DFT results

1. triclinic C18H18N4O8S2Zn (P-1): r²SCAN+rVV10 energy above the convex hull 196 meV/atom, cohesive energy per atom 4.92 eV per atom, D_calc 1.89 g/cm³
2. tetragonal K2PI5 (I4mm): r²SCAN+rVV10 shifted to the HSE06 gap theoretical absorption threshold measured from the band-gap energy 0.17 eV, optical absorption edge at 10 μm⁻¹ (direct transitions only) 2.61 eV, linear absorption coefficient (direct transitions, 589 nm) 0.00 per μm, ideal solar cell efficiency for a 0.5 μm thick absorber with direct absorption only 10.5 %
3. monoclinic BiFeO3 (C2/m): r²SCAN+U shifted to the HSE06 gap principal refractive index at 589 nm (axis inclined 9° to c) 2.55, refractive index along the b axis at 589 nm 2.58, index of refraction at 589 nm approximately perpendicular to the bc-plane 2.67 [experiment: BiFeO3 (rhombohedral 3m perovskite, R3c): refractive index 2.836 (film, 47 nm, at 800 nm, in the basal plane, spectroscopic ellipsometry)]
4. bismuthinite (Bi2S3) (Pnma): B3LYP a-axis length 12.806 Å, unit-cell parameter b 4.053 Å, lattice parameter c 11.457 Å [experiment: a = 11.354, b = 3.991, c = 11.188 Å (diffraction, on the paper's own axes)]
5. Rb2TlCaBr5 (P4/mmm): r²SCAN shifted to the HSE06 gap + spin-orbit coupling n_⊥c (λ = 589 nm) 1.78, n (E ∥ c, λ = 589 nm) 1.82
6. kesterite Cu2ZnSiTe4: r²SCAN optical dielectric constant calculated with r2SCAN 10.97
7. monoclinic Sr2GeO4 (P2_1/c), at 300 kelvin: r²SCAN lattice thermal conductivity along the a axis 1.8 W m-1 K-1, lattice thermal conductivity along the b axis 2.5 W m-1 K-1, lattice thermal conductivity along [001] 1.8 W m-1 K-1
8. monoclinic MgBr2·9H2O (C2/c): r²SCAN + spin-orbit coupling SOC-induced valence-band spin splitting 0.00 meV, coefficient α of the SOC-induced valence-band spin splitting 0.00 eV Å, spin-orbit-induced spin splitting in the conduction band 0.00 meV, linear spin-splitting coefficient of the conduction band 0.00 eV Å
9. CsScHf3N5 (R3m), no spin: r²SCAN+rVV10 ΔE_f -1.79 eV per atom
10. SrPt2Al (Pnma): r²SCAN CIELAB lightness 80, color coordinate a* 1, CIELAB yellow-blue coordinate b* 0.00, C* value in CIELAB color space 1
11. monoclinic Na2MgSiO4 (Pc): r²SCAN Si 3p orbital occupancy per atom 0.9, DOS-weighted average of E − E_VBM over occupied Si 3p states -3.31 eV, O 2p orbital occupancy per atom 5.3, DOS-weighted average of E − E_VBM over occupied O 2p states -1.77 eV
12. beta-CdP2 (P43212): r²SCAN, without spin-orbit coupling, at 300 K DOS effective mass of electrons m_de 1.39 m0, valence-band DOS effective mass 2.56 m0
13. monoclinic Cu2RhO2F (C2/m): r²SCAN theoretical energy band gap 0.00 eV
14. orthorhombic RbAlSiO4 (Pna2_1), F_O, 4a (0.01, 0.41, 0.52): r²SCAN with HSE06 band edges (+1/0) charge transition level above the VBM 5.12 eV, (+1/0) charge transition level below the CBM 1.13 eV, (0/-1) charge transition level above the VBM 5.21 eV, (0/-1) charge transition level below the CBM 1.04 eV
15. monoclinic Ca7Mg2N6 (C2/m): r²SCAN m_e* at 19° from [10−1] 0.26 m0, m_e* along b 0.36 m0, m_e* at 22° from [101] 0.39 m0
16. cubic LaCu4In (F-43m): r²SCAN distance between nearest copper atoms 2.57 Å, NN Cu–In separation 3.05 Å, NN La–Cu separation 3.06 Å